DFT results

r²SCAN run on Rb2PdI4 (I4/mmm) finished: E_form = -1.11 eV/atom
r2SCAN+rVV10 run on ZnIn2Ga2O7 (P63/mmc, no. 194) finished: E_form = -1.82 eV/atom
r²SCAN run on Ca2LaGeN (P4/mmm, no. 123) finished: E_form = -1.08 eV/atom
r²SCAN run on PdHg2 (P4/mmm) finished: E_form = -0.18 eV/atom
r2SCAN+U run on Pb2CoTaO6 (Imm2, no. 44) finished: E_form = -1.93 eV/atom
r²SCAN run on Mg2Zn3Si (P63/mmc, no. 194) finished: E_form = -0.03 eV/atom
r²SCAN run on rhombohedral LaCrO3 finished: E_form = -3.19 eV/atom [experiment: LaCrO3 (Pnma): formation enthalpy -1536 kJ/mol (298.15 K, from solid-state cell emf measured at 875-1175 K)]
r2SCAN+U run on Ba2LuUO6 (Fm-3m) finished: E_form = -3.60 eV/atom
r²SCAN run on ThC4 (C2/m, no. 12) finished: E_form = 0.26 eV/atom
r²SCAN run on W3MoB2 (Cmmm, no. 65), without spin polarization finished: E_form = -0.28 eV/atom
r²SCAN run on Sr6Si2C (I4/m, no. 87) finished: E_form = -0.08 eV/atom
r2SCAN+rVV10 run on K2NiP (P-6m2, no. 187) finished: E_form = -0.34 eV/atom
PET-OMAD-S (machine-learned potential) run on TaV3 (Fm-3m, no. 225) finished: E_form = 0.04 eV/atom
PBEsol run on ScInAlN3 (P3m1) finished: E_form = -1.01 eV/atom
r2SCAN+rVV10 run on Cs2NaAs7 (P1) finished: E_form = -0.42 eV/atom
r2SCAN+rVV10 run on AgAuF6 (I41/acd, no. 142) finished: E_form = -1.20 eV/atom
PBE run on CeHf2W6 (P-3m1), no spin finished: E_form = 0.00 eV/atom
r2SCAN+U run on KNiInF6 (Pna21) finished: E_form = -2.73 eV/atom
PBE run on NbNiP (Pnma, no. 62) finished: E_form = -0.87 eV/atom
r2SCAN+D3(BJ) run on NaLi2Sb (Fm-3m) finished: E_form = -0.73 eV/atom
r²SCAN run on KMnCoP2 (P4/nmm, no. 129) finished: E_form = -0.60 eV/atom
r2SCAN+rVV10 run on Li3ZnInSi2 (R3m) finished: E_form = -0.20 eV/atom
PET-OMAD-S (machine-learned potential) run on WVN2 (P-6m2, no. 187) finished: E_form = -0.94 eV/atom
r2SCAN+rVV10 run on RaMn2As2 (I4/mmm, no. 139) finished: E_form = -0.95 eV/atom
r²SCAN run on HoAgSe2 (I41md, no. 109) finished: E_form = -1.39 eV/atom
PBEsol run on Sr2ScAsO6 (R-3) finished: E_form = -2.74 eV/atom
r2SCAN+rVV10 run on cubic perovskite CsCaF3 finished: E_form = -3.79 eV/atom
r²SCAN run on Ba2RhGe (P4/nmm, no. 129) finished: E_form = -0.57 eV/atom
r2SCAN+rVV10 run on BiMnSe2I (C2/m, no. 12) finished: E_form = -0.66 eV/atom
r²SCAN run on CsNaMgO2 (C2/c, no. 15) finished: E_form = -1.91 eV/atom
r2SCAN+rVV10 run on (SF2)(N3S3F3) (P1, no. 1) finished: E_form = -0.57 eV/atom
r²SCAN run on TiTaB (Fmmm, no. 69) finished: E_form = -0.55 eV/atom